At the optB86b-vdW level, NaCu2Te2 (space group P-3m1) shows a net magnetization of 0.0 Bohr magnetons per atom.
At the r²SCAN level, Ta2Ru5AlB2 (space group P4/mbm) shows a volume-normalized absorption cross section of a small nanosphere in water (400–700 nm) of 7.4 μm²/μm³ and a volume-normalized absorption cross section of a small nanosphere in water (700–1350 nm) of 4.0 μm²/μm³.
At the r²SCAN+rVV10 level, a RbTbS2(0001) [R-3m]/NaH(100) [Fm-3m] stack shows a W_sep of 0.126 J/m2, a shortest film–substrate distance of 3.00 Å and an interfacial dipole energy of -0.646 eV.
At the r²SCAN level, a substitutional P impurity at the Si site paired with a vacant Si site in β-silicon nitride (remark: the host may rearrange around P_Si–v_Si(-2); P_Si–v_Si can rearrange into a lower defect) shows a charge-state transition level (2−/3−) referenced to the VBM of 2.24 eV.
According to r²SCAN+rVV10, SiTeSe (space group P2_1/c) has a net magnetization of 0.0 Bohr magnetons per atom.
According to r²SCAN+rVV10, WMo3Se2S6 (space group P3m1) has a modulus of rigidity of 39.4 GPa, a Young modulus of 96.1 GPa, a Poisson ratio (ν) of 0.22, a theoretical density of 6.09 g/cc, a bulk modulus of elasticity of 40.5 GPa and an AU of 5.3.
According to r²SCAN, the (110) Zn3BeSe4 surface (space group P-43m) (ZnBeSe2-terminated, with Se beneath and, on the other side, Se-terminated, with 2 Zn beneath) has an average surface energy of 0.44 J/m2 and a mean surface stress (fxx + fyy)/2 (tension positive) of 0.4 N/m.
At the r²SCAN level, calcium gallate (space group Pnma) shows a theoretical density of 4.68 g/cc, a decomposition energy ΔEd (compound minus competing phases) of 22 meV per atom and an atomization energy per atom of 5.17 eV per atom.
At the PBEsol level, Ba6Re2N6O (space group R-3) ((0001)-plane biaxial strain: -0.8%) (remark: doubtful) shows a net magnetization of 0.1 Bohr magnetons per atom.
At the HSE06 level, Sr2Ni3AuZn4 (space group Amm2) shows a calculated band gap of 0.0 eV.
At the r²SCAN level, a substitutional Sc impurity at the Ga site paired with an interstitial Li atom in gallium nitride shows a binding energy Eb ((Sc_Ga–Li_i)⁺ formed from Sc_Ga⁰ + Li_i⁺, > 0 is attractive) of 0.09 eV.
According to r²SCAN, MgRhIrGe (space group F-43m) has a L* of 75, a redness (a*) of 0.00, a color parameter b* of 1 and a CIELAB chroma of 1.
According to r²SCAN+U, orthorhombic gadolinium manganite (300 K) has a wavenumber below which modes carry 50% of the heat in a polycrystal with 100 nm grains of 80 cm^-1 and a wavenumber below which modes carry 90% of the heat in a polycrystal with 100 nm grains of 388 cm^-1.
According to r²SCAN with HSE06 band edges, a substitutional W impurity at the Sb site in K2AgSb3O9 (space group Pn-3) (remark: further charges may be stable) has a ZPL energy for hole capture by the 0 charge state of 2.28 eV, a relaxation energy for hole capture in charge state 0 of 0.75 eV, a mean phonon energy ħω for hole capture at q = 0 of 82 meV, a lower limit on the Huang–Rhys factor for hole capture by a center of charge 0 of 9.1, a ΔEb (classical, nonradiative hole capture, q = 0) of 0.78 eV and a peak emission energy Eem for hole capture at charge 0 (if radiative) of 1.53 eV.
At the HISS level, the (110) ordered Mg0.5Hg0.5Te surface (space group I-42d) (film thickness 9.1 Å) (remark: doubtful: it includes the strain energy of another functional's geometry) shows a surface energy σ of 0.3 J/m2.
According to r²SCAN+U, Cu3Mn(SeO3)4 (space group P-1) has an elastic stiffness constant C45 of -1.5 GPa, an elastic stiffness constant C46 of 0.9 GPa and an elastic stiffness constant C56 of 2.7 GPa.
According to r²SCAN+U and HSE06, Be3Mn4Ge3O12S (space group P-43n) (remark: signs depend on the cell's orientation) has a d14 coefficient of 2.3 pC/N.
According to r²SCAN, silver selenide (space group Fm-3m) has a L* of 59, a redness (a*) of 3, a color parameter b* of 6 and a CIELAB chroma of 6.
According to r²SCAN+rVV10, a substitutional Sb impurity at the Co site in L12 TaCo3 (space group Pm-3m) (substituted fraction x = 1/24) has an average DOS within approximately ±0.4 eV of the Fermi level of 0.705 states/eV per atom.
At the r²SCAN level, Hf2ZrTaN4 (space group P2/m) shows a volume-normalized absorption cross section of a small nanosphere in water (400–700 nm) of 33 μm²/μm³ and a volume-normalized absorption cross section of a small nanosphere in water (700–1350 nm) of 1.1 μm²/μm³.
At the r²SCAN level, iron (space group P6_3/mmc) shows a cell volume per atom of 12 Å3/atom. In experiments on Fe (Im-3m), the volume is 11.78 Å³/atom (298 K, diffraction).
According to r²SCAN, Sc6Pd5Zn (space group Cmmm) has a real part of the relative permittivity at 633 nm of -4.7 and an imaginary relative permittivity (2nk) at 633 nm of 6.2.
At the HSE06 level, the (021) K3Zr(SO4)F5·H2O surface (space group P2_1/c) (terminated by H (out of K2FH), with O (out of OF), K, H, F (out of OF), OF, KOF, OF, K2F (out of K2FH) and S beneath, from the bulk band edges) shows a surface ionization potential (IP) of 7.7 eV.
According to RPA+ on HSE06's orbitals, Cl hopping between interstitial positions in bixbyite indium oxide (+1 charge state) (remark: this method missed its lab check) has a migration energy Em for 3D transport of 1.52 eV.